First-principles data

Task: estimate the r2SCAN with HSE06 band edges result for the Mo self-interstitial in alpha-dibismuth trimolybdenum dodecaoxide (remark: further charges may be stable).
Answer: charge-state transition level (2+/+) referenced to the VBM 2.97 eV, charge-state transition level (2+/+) under the CBM 0.71 eV, charge-state transition level (+/0) referenced to the VBM 3.31 eV and donor ionization energy (+/0) 0.37 eV

Q: What does HSE give for Co2PtSe4 [Fd-3m]?
A: The calculated band gap with SOC is 0.00 eV.

Q: What does r²SCAN give for Sc3Mo2Ge4 [Pnma]?
A: The Sc 3d orbital occupancy per atom is 2.0, the EF-referenced center of mass of the occupied Sc 3d partial DOS is -1.93 eV, the Mo 4d orbital occupancy per atom is 5.5, the EF-referenced center of mass of the occupied Mo 4d partial DOS is -2.21 eV, the Ge 4s orbital occupancy per atom is 1.3 and the EF-referenced center of mass of the occupied Ge 4s partial DOS is -9.22 eV.

Task: estimate the r²SCAN result for Hf6IrSe2 [P-62m].
Answer: avg. Bader charge (Hf) 0.98 e, avg. Bader charge (Ir) -2.60 e and avg. Bader charge (Se) -1.65 e

Task: estimate the r2SCAN + spin-orbit coupling result for conduction electrons in LiNbO3-type PbZnO3 [R3c] (remark: The undoped crystal's own electrons and holes change the coefficient by 10 μV/K or more up to 10¹⁸ per cm³ at 300 K, up to 10¹⁹ at 600 K and up to 10¹⁹ at 900 K, and the second set's often at heavier doping and lower temperature too. Those values hang on the gap, and on giving electrons and holes the same relaxation time. r2SCAN usually makes a gap too narrow. HSE06 gives these bands a gap of 1.19 eV).
Answer: thermoelectric power at 300 K and a carrier density of 1e+18 cm⁻³ -264 μV/K, thermoelectric power at 300 K and a carrier density of 1e+19 cm⁻³ -108 μV/K and thermoelectric power at 300 K and a carrier density of 1e+20 cm⁻³ -29 μV/K

Task: estimate the r²SCAN result for YFe7Co5 [Imm2].
Answer: μ_Y -0.31 μ_B

Task: estimate the r2SCAN+U result for trirutile cobalt antimonate.
Answer: formation energy from the elements -1.64 eV per atom

When BiPO4 (P21/c) is measured, the band gap is 4.49 eV (powder, diffuse reflectance).
Q: What does GGA-PBEsol give for bismuth(III) phosphate [Cmcm]?
A: The calculated bandgap is 3.78 eV.

Q: What does r²SCAN give for MgPd2Si2 [Fmmm]?
A: The Pd 4d orbital occupancy per atom is 9.3, the EF-referenced center of mass of the occupied Pd 4d partial DOS is -4.32 eV, the Si 3p orbital occupancy per atom is 3.1 and the EF-referenced center of mass of the occupied Si 3p partial DOS is -4.12 eV.

Task: estimate the r²SCAN result for CrNi4 [I4/m].
Answer: plasma energy 2.82 eV, root-mean-square Fermi velocity 1.55 ×10⁵ m/s, ρλ 10.4 ×10⁻¹⁶ Ω m², lowest free-carrier plasma energy 2.81 eV, maximum plasma energy ħω_p 2.84 eV and best-axis ρλ 10.1 ×10⁻¹⁶ Ω m²

Task: estimate the r²SCAN result for Ba2Ag4In3Ga [P-4m2].
Answer: absorptive part of the interband relative permittivity at 0.5 eV 58, absorptive part of the interband relative permittivity at 0.75 eV 41, absorptive part of the interband relative permittivity at 1 eV 32, absorptive part of the interband relative permittivity at 1.25 eV 32, absorptive part of the interband relative permittivity at 1.5 eV 23 and absorptive part of the interband relative permittivity at 2 eV 12

Q: What does HSE give for HgZn4Te5 [I-4m2] (+2.4% shear strain between [100] and [001])?
A: The lowest zone-center optical phonon frequency (negative if imaginary) is 27.78 cm-1.

Task: estimate the Stillinger-Weber (force field) result for HgZn3S3Te [R3m] (-0.8% [1-100] uniaxial strain).
Answer: lowest zone-center optical phonon frequency (negative if imaginary) 40.37 cm-1

Task: estimate the r2SCAN with HSE06 band edges result for Er on Ca's site in K2Ca6Si4O15 [P2/c] (site 4g at 0.49 0.23 0.42).
Answer: non-4f unpaired-electron count for net charge +1 0.00, non-4f unpaired-electron count for net charge 0 1 and non-4f unpaired-electron count for net charge -1 0.00

Task: estimate the r2SCAN+U result for Mg(VO)4(PO4)4 [P1].
Answer: V/N 11.4 Å³ per atom

Q: What does r2SCAN + spin-orbit coupling give for TiFe2Ni [P4/mmm]?
A: The mL(Ti) with spins along the c direction is -0.008 μ_B, the mL(Ni) with spins along the c direction is 0.018 μ_B and the orbital moment of Ni for a-axis magnetisation is 0.021 μ_B.

Q: What does r2SCAN+rVV10 give for AcSI [R-3m]?
A: The energy above the hull (EAH) is 20 meV atom⁻¹, the E_coh is 5.04 eV per atom, the density is 5.61 g/cm³ and the formation energy E_f calculated with spin–orbit coupling (SOC) is -2.239 eV per atom.

Q: What does r²SCAN give for a neutral Pd vacancy (11-fold site) in MgPd5Ga [P4/mmm] (28-atom simulation cell)?
A: The average nearest-neighbor outward relaxation at the defect site is -0.041 Å and the largest displacement magnitude among host-lattice atoms is 0.126 Å.

Task: estimate the r²SCAN result for CaLaPd2P2 [P6_3/mmc].
Answer: reflectance at 450 nm 38 %, reflectance at 550 nm 34 %, reflectance at 633 nm 38 % and reflectance at 650 nm 39 %

Q: What does DFT-LDA give for BaPtWO6 [P312] (remark: doubtful)?
A: The average electron effective mass is 2.29 m_0.

Task: estimate the PBE0 result for F on O's site next to interstitial O in HfO2 [Pca21] (remark: the host may rearrange around F_O–O_i(+1)).
Answer: binding energy of the complex ((F_O-O_i)[+] from F_O[+] + O_i[0], energy cost of separating the pair) 0.15 eV

Task: estimate the r2SCAN+rVV10 result for Ca2Pd3Bi4 [I4/mmm].
Answer: Fermi-level density of states g(EF) in the presence of SOC 0.40 per eV per atom

Task: estimate the r²SCAN result for SmCr4Al8 [I4/mmm].
Answer: maximum atomic-sphere spin moment excluding 4f moments 2.94 μ_B and energy of the most stable non-altermagnetic spin configuration with respect to the most stable altermagnetic one -201 meV per magnetic atom

Q: What does r2SCAN+rVV10 with HSE06 band edges give for monolayer ZrS2 contacted by ZrC(100) (remark: this method failed a lab check: a barrier's change between two contacts, against spectra)?
A: The ΦBn is 0.268 eV and the ΦBp is 1.718 eV.

Task: estimate the r2SCAN+rVV10 result for CsRbGeTeS2 [C2/m].
Answer: average Bader volume per Cs atom 41.7 Å³, average Bader volume per Rb atom 29.7 Å³, average Bader volume per Ge atom 15.4 Å³, average Bader volume per Te atom 54.3 Å³ and average Bader volume per S atom 38.1 Å³

Task: estimate the r2SCAN+rVV10 result for Tl2BeSnSe4 [I-4].
Answer: formation energy from the elements -0.54 eV per atom

Q: What does r²SCAN give for Ta4MnNi [I422]?
A: The reflectance at 450 nm is 53 %, the reflectance at 550 nm is 57 %, the reflectance at 633 nm is 60 % and the reflectance at 650 nm is 60 %.

Task: estimate the r²SCAN result for MgCd2Hg2Te5 [Imm2].
Answer: V/N 35.1 Å³ per atom

In the lab, PdTe2 (P-3m1) shows a formation enthalpy of -75.75 kJ/mol (298.15 K, solution calorimetry).
Q: What does HSEsol give for palladium ditelluride [P-3m1]?
A: The formation energy from the elements is -0.42 eV per atom.

Task: estimate the r²SCAN result for Zr3Pd4As4 [Pm] (remark: metallic, and in good metals electrons carry most of the heat).
Answer: B/G 2.38, vl 5.03 km/s, transverse elastic wave velocity vt 2.61 km/s, vm 2.92 km/s, θD 330 K and minimum lattice thermal conductivity 0.82 W/(m K)

Task: estimate the r²SCAN result for RhPt2Zn8 [Immm].
Answer: avg. Bader charge (Rh) -0.74 e, avg. Bader charge (Pt) -1.14 e and avg. Bader charge (Zn) 0.38 e

Task: estimate the r²SCAN result for a neutral S vacancy in V3S [P42/nbc] (S-rich).
Answer: formation energy E_f 3.84 eV